First-principles data

We ran hybrid DFT (HSE06) on CoSn2 (Fm-3m) (+1% biaxial strain in the (001) plane) and found that its min. optical phonon freq. at Γ (imag. as negative) is 141.5 cm-1. When SiC (Cmmm, no. 65) (6 GPa) is calculated with PET-MAD-S 1.6+D3(BJ) (machine-learned potential), the min. optical phonon freq. at Γ (imag. as negative) is 274.0 cm-1. We ran DFT (r2SCAN) on HgRb2Se2 (I4/mmm, no. 139) and found that its min. optical phonon freq. at Γ (imag. as negative) is 11.68 cm-1. We ran DFT-LDA on MoB2 (Pmmn, no. 59) and found that its min. optical phonon freq. at Γ (imag. as negative) is 233.5 cm-1. When Y3PdZn2 (P-3m1) is calculated with PET-OMAD-S (machine-learned potential), the min. optical phonon freq. at Γ (imag. as negative) is 58.96 cm-1. When Bi2S2Te (C2/m) (+1.5% uniaxial strain along [100], other dimensions held) is calculated with HSE06+D3(BJ), the min. optical phonon freq. at Γ (imag. as negative) is 46.47 cm-1. When Al2MgSe4 (R-3m, no. 166) is calculated with HSE06+D3, the min. optical phonon freq. at Γ (imag. as negative) is 39.08 cm-1. When Ga7P4As3 (R3m, no. 160) is calculated with DFT (PBEsol), the min. optical phonon freq. at Γ (imag. as negative) is 38.75 cm-1. We ran r2SCAN+rVV10 on Sn3SSe5 (P3m1, no. 156) and found that its min. optical phonon freq. at Γ (imag. as negative) is 19.14 cm-1. When Ca2CuO3 (Immm) (-3% uniaxial strain along [100]) is calculated with DFT (PBEsol), the min. optical phonon freq. at Γ (imag. as negative) is 160.7 cm-1. When BeRb2Cs2AsP (R3m, no. 160) ((0001) biaxial strain, ε = +2.25%) is calculated with DFT (PBEsol), the min. optical phonon freq. at Γ (imag. as negative) is 29.14 cm-1. We ran DFT (r2SCAN) on TlYSe2 (P6_3/mmc, no. 194) and found that its min. optical phonon freq. at Γ (imag. as negative) is 33.37 cm-1, its lattice thermal conductivity (κxx + κyy + κzz)/3 at 300 K is 1.558 W/(m K), its in-plane (⊥ c) lattice thermal conductivity at 300 K is 1.873 W/(m K), its c-axis lattice thermal conductivity at 300 K is 0.928 W/(m K) and its mean κ_lat of the monoisotopic crystal at T = 300 K is 1.565 W/(m K). We ran SevenNet-0 (machine-learned potential) on NbZrN2 (Pmma, no. 51) and found that its min. optical phonon freq. at Γ (imag. as negative) is 93.03 cm-1. We ran DFT (r2SCAN) on ordered Sn0.125Ge0.875 (I-42m, no. 121) and found that its min. optical phonon freq. at Γ (imag. as negative) is 73.25 cm-1, its lattice thermal conductivity (κxx + κyy + κzz)/3 at 300 K is 29.80 W/(m K), its in-plane (⊥ c) lattice thermal conductivity at 300 K is 30.21 W/(m K), its c-axis lattice thermal conductivity at 300 K is 28.97 W/(m K) and its mean κ_lat of the monoisotopic crystal at T = 300 K is 32.63 W/(m K). As measured, Sn0.125Ge0.875 (alloy, Fd-3m) has a thermal conductivity of 5.2 W/(m K) (film, 700 nm, 295 K, Raman thermometry). When Y2AsTe (R-3m, no. 166) (at the lattice parameters of Sc2AsTe) is calculated with PET-MAD-S 1.6 (machine-learned potential), the min. optical phonon freq. at Γ (imag. as negative) is 153.6 cm-1. We ran PET-MAD-S 1.6 (machine-learned potential) on Zr3RhSi3Ge2 (P-62m) and found that its min. optical phonon freq. at Γ (imag. as negative) is -27.62 cm-1. We ran DFT (PBEsol) on Cu2GeTe3 (Imm2, no. 44) (ε_[001] = -2.25%, uniaxial) and found that its min. optical phonon freq. at Γ (imag. as negative) is 45.51 cm-1. We ran DFT (r2SCAN) on KNCO (R3m, no. 160) and found that its min. optical phonon freq. at Γ (imag. as negative) is 123.0 cm-1. When ZnCuNiY (R3m, no. 160) is calculated with DFT (r2SCAN), the min. optical phonon freq. at Γ (imag. as negative) is 95.11 cm-1. We ran DFT (r2SCAN) on Ga3PSb2 (P3m1, no. 156) and found that its min. optical phonon freq. at Γ (imag. as negative) is 44.38 cm-1. We ran DFT (r2SCAN) on AlN (R3m, no. 160) and found that its min. optical phonon freq. at Γ (imag. as negative) is 144.4 cm-1, its lattice thermal conductivity (κxx + κyy + κzz)/3 at 300 K is 225.6 W/(m K), its in-plane (⊥ c) lattice thermal conductivity at 300 K is 248.3 W/(m K), its c-axis lattice thermal conductivity at 300 K is 180.1 W/(m K) and its mean κ_lat of the monoisotopic crystal at T = 300 K is 225.8 W/(m K). Experimentally, AlN (hexagonal, P63mc) has a thermal conductivity of 285 W/(m K). Experimentally, AlN (phase not stated) has a thermal conductivity of 180 W/(m K) (ceramic, sintered with 8% Y2O3, yttrium aluminate second phase) and a thermal conductivity of 254 W/(m K) (ceramic, 293 K, sintered 24 h at 1900 C with Y2O3, grain boundary phase eliminated, 0.04 wt% O, laser flash). When Mg4PdSn (I422) (on the lattice of Mg4PdAl) is calculated with DFT (PBEsol), the min. optical phonon freq. at Γ (imag. as negative) is 84.60 cm-1. We ran hybrid DFT (HSE06) on SrGeNb2O8 (C2/m, no. 12) ((001) biaxial strain, ε = -1%) and found that its min. optical phonon freq. at Γ (imag. as negative) is 64.56 cm-1. We ran MACE-MPA-0 (machine-learned potential) on Hf4AlCN4 (I4mm) and found that its min. optical phonon freq. at Γ (imag. as negative) is -194.3 cm-1.